PaVCo2H6 (R-3m) by r²SCAN → V_zz(V) 3.50 ×10²¹ V/m², asymmetry parameter η of the V EFG tensor 0.00, V quadrupolar coupling constant C_Q (absolute value) 4.40 MHz, maximum vanadium nuclear quadrupole resonance (NQR) frequency 0.943 MHz, V_zz(Co) 0.65 ×10²¹ V/m², asymmetry parameter η of the Co EFG tensor 0.00
Sn2SbTeSe3 (C2) by v2-sregTM → average DOS within approximately ±0.4 eV of the Fermi level 0.338 states/eV per atom
ZnTaO3F (P-1), Eu on Zn's site, in the growth that favours it most by r2SCAN with HSE06 band edges → formation energy for E_F in the middle of the band gap 1.07 eV
Cs4PdGe2O7 (P-1) by HSE06 → calculated lowest direct bandgap 4.07 eV, calculated energy gap including spin-orbit interaction 3.94 eV
Hf4GaGe (I422) by BEEF-vdW → average DOS within approximately ±0.4 eV of the Fermi level 0.786 states/eV per atom
SrTmCuFeO5 (P4mm) by r2SCAN+U → bulk modulus K 133 GPa
ZrNb2AlC2 (R-3m) by r2SCAN+rVV10 → work of adhesion to Zn(0001) (r2SCAN+rVV10) 3.63 J/m²
CsAgYBr6 (C2) by r2SCAN+rVV10 → separation of the two highest valence bands in the VBM spin channel 0.30 eV
Cs2Tb2NpSe6 (C2/m) by r2SCAN+rVV10 → Np–Se nearest-neighbor distance 2.83 angstrom, Tb–Se nearest-neighbor distance 2.88 angstrom, Cs–Se nearest-neighbor distance 3.59 angstrom
Ba2Te3 (P-1) by HSE06+SOC → 900 K thermoelectric power (TEP) without doping -514 μV K⁻¹
Au2GaSn8 (C2/m) by r²SCAN → tin 5s occupation number per atom 1.6, mean energy of the filled tin 5s states measured from the Fermi level -6.88 eV, tin 5p occupation number per atom 2.4, mean energy of the filled tin 5p states measured from the Fermi level -3.29 eV
Ba2SrIn2Bi4 (C2/m) by r2SCAN+rVV10 → mean Bader charge on barium atoms 1.28 e, mean Bader charge on strontium atoms 1.35 e, mean Bader charge on indium atoms 0.13 e, mean Bader charge on bismuth atoms -1.04 e
HgGeSe (Pmn2_1), (010) slab, outermost layer Ge, subsurface Se and, on the other side, outermost layer Hg, subsurface Hg by r2SCAN+rVV10 → average surface energy 0.25 J/m², half the trace of the mean surface stress tensor (tensile positive) 0.3 N/m
SrPtGeSi2 (I4mm) by r²SCAN → imaginary part of the interband dielectric function at 0.5 eV 49, imaginary part of the interband dielectric function at 0.75 eV 55, imaginary part of the interband dielectric function at 1 eV 36, imaginary part of the interband dielectric function at 1.25 eV 32, imaginary part of the interband dielectric function at 1.5 eV 18, imaginary part of the interband dielectric function at 2 eV 11
Cu6Al6Si11P20Se4 (P1) by HSE06 → calculated lowest direct bandgap 2.06 eV, calculated energy gap including spin-orbit interaction 1.96 eV, density 3.30 g/cm^3, decomposition energy ΔE_d (compound minus competing phases) 18 meV per atom
CrNbO4 (C2/m) by r2SCAN+U → electron DOS effective mass 2.3 m₀, effective density of states in the conduction band at 300 K 8.6e+19 per cm³, ΔE to next CB (same spin) 0.03 eV, m_h* 1.6 m₀, hole DOS effective mass 2.3 m₀, hole effective density of states (Nv) at 300 K 8.9e+19 per cm³
Pd15PtCu4 (P4/mmm) by r²SCAN → DOS at the Fermi level 1.12 per eV per atom
SrCuAsF (P4/nmm) by vdW-DF2 → average DOS within approximately ±0.2 eV of the Fermi level 0.483 states/eV per atom, polycrystalline shear modulus in the Voigt-Reuss-Hill approximation 23.25 GPa, aggregate Young's modulus Y (VRH) 60.76 GPa, elastic constant C11 96.91 GPa, elastic constant C12 29.89 GPa, elastic constant C13 41.96 GPa
Ca2LaIn (P4/mmm) by r²SCAN → cell volume per atom 33.2 Å³ per atom
BaSrY4Cu2O10 (Pmc21) by r2SCAN+U → calculated band gap 2.20 eV
Y2Rh2Al (C2/c) by r²SCAN → stiffness matrix element C11 150 GPa, stiffness matrix element C12 86.0 GPa, stiffness matrix element C13 84.5 GPa, stiffness matrix element C22 148 GPa, stiffness matrix element C23 89.4 GPa, stiffness matrix element C33 153 GPa
perovskite SrHfS3 (Pnma), at 300 K by r²SCAN → cubic-to-harmonic force ratio in percent at classical thermal displacements 18, % of heat-carrying phonon scattering from 4ph processes 9, percentage of κ_lat carried by phonon coherences 12
PtS (P42/m) by HSE06 → calculated band gap 1.27 eV; vs measured: PtS (P42/mmc): band gap 1.4 eV (powder, diffuse reflectance)
ZnFeO3 (P-1) by r2SCAN+U → G-modulus 54.8 GPa, Young's modulus 148 GPa, Poisson ratio 0.35, density 5.58 g/cm^3, modulus of hydrostatic compression 164 GPa, universal elastic anisotropy index 1.6
LaYSb2B2N2 (P4mm) by PET-OMat-S (machine-learned potential) → frequency of the lowest Γ-point optical mode (negative values denote imaginary frequencies) -180.6 cm⁻¹
KCuPO4 (Pbca) by r2SCAN shifted to the HSE06 gap → long-wavelength limit of the optical refractive index n_∞ 1.64, high-frequency dielectric constant 2.69, n at 589 nm 1.67, optical birefringence (λ → ∞) 0.074, double refraction for 589 nm light 0.096, Abbe value 25
ZnCN2(110)/La2SiO5(100) heterointerface by r2SCAN+rVV10 with HSE06 band edges → valence band offset ΔE_v (positive if lower in La2SiO5) 0.50 eV, conduction band offset ΔE_c (positive if lower in La2SiO5) -0.82 eV
Ca5Sn2As6 (Pbam), Ca antisite on the Sn site, at the chemical potential limit most favorable to the defect by r2SCAN+rVV10 with HSE06 band edges (remark: further charges may be stable) → formation energy at the VBM for charge state 0 1.58 eV, formation energy at the VBM for charge state -1 1.85 eV, formation energy at the VBM for charge state -2 2.14 eV
orthorhombic ZnSiN2 by r²SCAN → bulk modulus K 214 GPa
Ba2PtCuSb2 (P-6m2), (0001)-plane biaxial strain: +1.5% by LDA → average DOS within approximately ±0.2 eV of the Fermi level 0.510 states/eV per atom
K2H7P3O9 (P-1) by r²SCAN → energy above hull (E_hull) 18 meV per atom, cohesive energy (E_coh) 4.20 eV/atom, density 2.04 g/cm^3; vs measured: density 2 g/cm³ (triclinic, single crystal)
NaCl(100)/ZnTe(110) heterointerface, fit 2 by r2SCAN+rVV10 with HSE06 band edges → valence band offset ΔE_v (positive if lower in ZnTe) -2.62 eV, conduction band offset ΔE_c (positive if lower in ZnTe) 2.03 eV